First-principles data

1. SrRh₆As₄ [P6̄m2, #187]: r2SCAN, from the optical spectrum intraband plasma frequency 3.02 eV
2. K₂IrH₆ [Fm3̄m, #225]: r2SCAN volume 15.2 Å³ per atom
3. cubic mercury telluride [F4̄3m, #216], pressure: 2 GPa: PBE+D3(BJ) volume 34.1 Å³ per atom [observed: HgTe (F-43m) at ambient pressure: volume = 33.85 Å³/atom (diffraction)]
4. PtNi3GeSi3 [Pm]: PBE length of lattice vector a 5.348 Å, b 3.453 Å, lattice constant c 5.810 Å, density ρ 8.173 g/cm^3, mean distance to the closest neighbouring atom 2.340 Å, angle between the a and c axes of the conventional cell 90.14 deg
5. KCuZnS₂ [I4̄m2, #119]: r2SCAN+rVV10 ΔEf -0.91 eV/atom
6. Pd₃Be [I4̄2m, #121]: r2SCAN ΔEf -0.37 eV/atom
7. InB₃N₄ [P4̄3m, #215]: GFN1-xTB (tight binding) volume 8.2 Å³ per atom
8. K₂SnAs₂S₆ [P3̄, #147]: r2SCAN ΔEf -0.73 eV/atom
9. strontium monosilicide [Cmcm, #63]: RPBE DOS near EF (about ±0.2 eV) 0.361 states/eV per atom, mean Fermi velocity ⟨vF⟩ 4.109 10⁵ m/s
10. RbO₃Br [R3m, #160], +0.5% (0001) biaxial strain: r2SCAN calculated direct band gap 4.291 eV
11. BaCrRuH6 [C2/c]: r2SCAN calculated lowest direct bandgap 0.39 eV
12. W5AlC6 [R-3m]: PBE net magnetic moment μ 0.00 μB per atom
13. BaPbSn [P3m1, #156]: PBEsol, at 300 K with vibrations atomic volume at 300 K with phonon contributions (PBEsol) 35.95 Å³ per atom
14. stishovite (silica), uniaxially strained by +2% along [100]: non-SCC DFTB (tight binding) volume 7.5 Å³ per atom [observed: unstrained SiO2 (P42/mnm): volume = 7.75 Å³/atom (diffraction)]
15. Na₂Cd₃Se₄ [P4̄3m, #215]: PET-OMat-S (machine-learned potential) lowest q = 0 optical phonon frequency ν_opt (minus sign if imaginary) 43.82 1/cm
16. K2TeS2 [Cmc21]: r2SCAN+rVV10 lowest optical phonon frequency at Γ 70 1/cm, max. Gamma-point phonon frequency (incl. LO/TO splitting) 342 1/cm
17. 3R-MoSSe [R3m], sheet, 3 layers: LDA (remark: doubtful) surface EA 5.67 eV
18. MgO [Fm-3m]: GW (G0W0@PBE) calculated direct band gap 7.153 eV [observed: band gap = 7.8 eV (magnesia)]
19. gamma-TiCu [P4/nmm], at 3 GPa: LDA calculated band gap 0.00 eV
20. TlReO4 [Pnma]: r2SCAN+rVV10 highest Γ-point phonon frequency without LO–TO splitting 996 1/cm, phonon frequency ω of the strongest Raman-active mode with 700 < ω < 1400 cm⁻¹ 994 1/cm, scattering efficiency S of the strongest band at Raman shifts from 700 to 1400 cm⁻¹ 536.5 10⁻⁹ per cm and steradian, Raman efficiency summed over all non-longitudinal modes between 700 and 1400 cm⁻¹ 693.9 10⁻⁹ per cm and steradian, fraction of the full spectrum's integrated Raman intensity due to the strongest line from 700 to 1400 cm⁻¹ 39 %
21. Na3AlBi2 [Ibam]: r2SCAN+rVV10 net magnetic moment μ 0.00 μB per atom
22. HfTiN₂ [P6̄m2, #187]: PBEsol DOS near EF (about ±0.2 eV) 0.264 states/eV per atom, mean Fermi velocity ⟨vF⟩ 5.128 10⁵ m/s, VRH shear modulus G 160.8 GPa, E_VRH 404.9 GPa, elastic stiffness constant C11 544.7 GPa, elastic stiffness constant C12 155.9 GPa
23. KZnSb [P63/mmc]: r2SCAN+rVV10 density ρ 4.12 g/cm^3, energy above the convex hull of competing phases -99 meV per atom, atomisation energy per atom 2.30 eV/atom
24. Tl2AgCuS2 [P21/c]: r2SCAN optical permittivity ε_opt 9.26, min. optical phonon freq. 21 1/cm, max. Gamma-point phonon frequency (incl. LO/TO splitting) 398 1/cm, Cu vibrational wavenumber (in phase with its own images) 170 1/cm